First-principles data

| Compound | Space group | Case | Functional | Volume per atom [Å³ per atom] | experiment |
|---|---|---|---|---|---|
| tetragonal YNbO4 | - | -0.75% axial strain in the [001] direction | MACE-MPA-0 (machine-learned potential) | 12.9 | unstrained YNbO4 (C2/c): volume 12.36 Å³/atom (diffraction) |
| V4Mo | R-3m, #166 | at a pressure of 12 GPa | r2SCAN | 13.0 | - |
| LiW3O5N | Cmc21 | - | r2SCAN+U | 11.4 | - |
| Pt4Sn3SiS4 | P1 | - | OFR2 | 18.5 | - |